Computed values

YBiSe₃ [P2₁/m, monoclinic], at 600 K / r2SCAN+rVV10 / cubic forces at classical thermal displacements percent of harmonic 28 / four phonon percent of heat carrying phonons scattering 16 / tunnelling percent of conductivity 19
manganese phosphorus trisulfide [C2/m, monoclinic] / MS2 (remark: in its own antiferromagnetic order) / magnetic moment 0.0 μB per atom
Pt₃Cu₂Zn [P3̄m1, trigonal] / r²SCAN / interband ε2 (3 eV) 10 / interband ε2 (5 eV) 5.6
Co3Cr(PO4)4 [Pm] / r2SCAN+U / site moments (Cr) -2.38 μB
LaMg₉Ag₃ [C2/m, monoclinic] / r²SCAN / colour CIELAB (L*) 88 / colour CIELAB (a*) 0.00 / colour CIELAB (b*) 5 / colour CIELAB (C*) 5
high-temperature monoclinic bismuth phosphate, Zr at the Bi position, in the growth that favours it most / r2SCAN with HSE06 band edges / formation energy with Fermi level at valence band top (charge +1) -1.94 eV / formation energy with Fermi level at valence band top (charge 0) 1.55 eV / formation energy with Fermi level at valence band top (charge -1) 6.20 eV
VNbO₄ [P2₁/m, monoclinic], +2.25% shear strain between [001] and [100] / GGA-PBEsol / mean distance to the nearest neighbour 1.859 Å / shortest distance from Nb to its first shell of neighbours 1.816 Å / longest distance from Nb to its first shell of neighbours 2.075 Å
C₆H₉N₃S₂ [P2₁, monoclinic], at 1.5 GPa / DD-RSH-CAM / calculated smallest direct gap 4.013 eV
InAl₃₁N₃₂ [P4̄3m, cubic] / r²SCAN / bulk modulus 208 GPa
ZrSnO₄ [C2/c, monoclinic], hole transport / r2SCAN+SOC / Seebeck coefficient at 300 K (doping 1e+18 per cm³) 660 μV/K / Seebeck coefficient at 300 K (doping 1e+19 per cm³) 462 μV/K / Seebeck coefficient at 300 K (doping 1e+20 per cm³) 269 μV/K / Seebeck coefficient at 300 K (doping 1e+21 per cm³) 121 μV/K
C42F28 [P-1] / r2SCAN+D3(BJ) / volume 12 Å³ per atom
MgZnS2 [Pna21] / the study of doping limits (r2SCAN+rVV10, against HSE06's band edges) / p-type doping limit above the valence-band top 0.09 eV / n-type doping limit below the conduction-band bottom 0.362 eV
Mn₂FeC [P2₁/c, monoclinic] / r²SCAN / mean Bader charge (Mn) 0.62 e / mean Bader charge (Fe) 0.24 e / mean Bader charge (C) -1.48 e
Sr2MgWO6 [Fm-3m], (111) surface, ending in half a plane of Mg over SrO3, from the bulk band edges / HSE / surface ionization energy 5.0 eV
Ni5SnAs [P4/mmm] / r²SCAN / volume 13 Å³ per atom
beta-PrZnPO [R-3m], at 300 K / r²SCAN / frequency below which heat is carried (50%) 55 cm-1 / frequency below which heat is carried (90%) 117 cm-1
stannite Cu₂CdSnTe₄, -0.8% uniaxial strain along [001] / HSE / calculated band gap 0.7 eV
Fe₃AlN₄ [R3m, rhombohedral], -1.2% biaxial strain in the (0001) plane / MACE-MPA-0 (machine-learned potential) / volume 10 Å³ per atom
WSe2 [P63mc], at 300 K / r2SCAN+rVV10 / lattice thermal conductivity within one 100 nm grain (a) 23 W/(m K) / lattice thermal conductivity within one 100 nm grain (b) 23 W/(m K) / lattice thermal conductivity within one 100 nm grain (c) 0.52 W/(m K)
Y2IrZn [Amm2] / r²SCAN / states at the Fermi level 0.67 per eV per atom
Hf₂FeCo₃ [R3̄m, rhombohedral] / r²SCAN / volume 14 Å³ per atom
LaPd₉Bi₂ [P4/mmm, tetragonal] / r²SCAN / interband ε2 (0.5 eV) 49 / interband ε2 (0.75 eV) 55 / interband ε2 (1 eV) 36 / interband ε2 (1.25 eV) 31 / interband ε2 (1.5 eV) 27 / interband ε2 (2 eV) 27
Hg3ZrSe2Cl6 [P21/c] / r2SCAN+rVV10 / isochoric specific heat at 298 K 0.268 J/(g K)
Al₂WO₆ [P3̄1m, trigonal], n-type carriers / HSE06+SOC / Seebeck coefficient at 600 K (doping 1e+18 per cm³) -806 μV/K / Seebeck coefficient at 600 K (doping 1e+19 per cm³) -607 μV/K / Seebeck coefficient at 600 K (doping 1e+20 per cm³) -409 μV/K / Seebeck coefficient at 600 K (doping 1e+21 per cm³) -215 μV/K
scheelite calcium chromate / r²SCAN / bulk modulus 88 GPa; vs experimental value: CaCrO4 (I41/amd): bulk modulus = 103.7 GPa (powder, energy-dispersive X-ray diffraction in a diamond anvil cell)
scheelite-type HfSiO4 [I41/a], +1.2% biaxial strain in the (110) plane / HSE / calculated band gap 6.6 eV; vs experimental value: unstrained HfSiO4 (amorphous): band gap = 6.0 eV
barium aluminate [P6₃/mcm, hexagonal] / HSE / calculated band gap 5.9 eV; vs experimental value: BaAl2O4 (P63): optical gap = 6.5 eV (roughly, at 10 K, by ultraviolet excitation spectroscopy, on a powder)
amorphous 66Al₂O₃–34Y₂O₃ (mol%) / r2SCAN+rVV10 (remark: a learned potential made the glass) / harmonic heat capacity (100 K) 0.212 J/(g K) / harmonic heat capacity (150 K) 0.342 J/(g K) / harmonic heat capacity (200 K) 0.450 J/(g K) / harmonic heat capacity (250 K) 0.536 J/(g K) / harmonic heat capacity (300 K) 0.602 J/(g K) / harmonic heat capacity (400 K) 0.690 J/(g K)
C₁₂H₉InO₆ [Pmc2₁, orthorhombic] / r2SCAN+rVV10 shifted to the HSE06 gap / onset of direct absorption at 1 per μm 3.22 eV / calculated onset above band gap 0.02 eV / onset of direct absorption at 10 per μm 3.99 eV / direct absorption at 589 nm 0.00 per μm / efficiency of an ideal solar cell 0.5 μm thick by direct absorption 2.6 %
Al2Si [Cmcm] / r²SCAN / volume 17 Å³ per atom
ZrTi3N3 [Cm] / linear response in PBEsol / electron-phonon coupling λ 0.39
Hf₃Zr₃CN [P3, trigonal], 1 + 1 superlattice / GGA-PBEsol / formation energy -0.7 eV per atom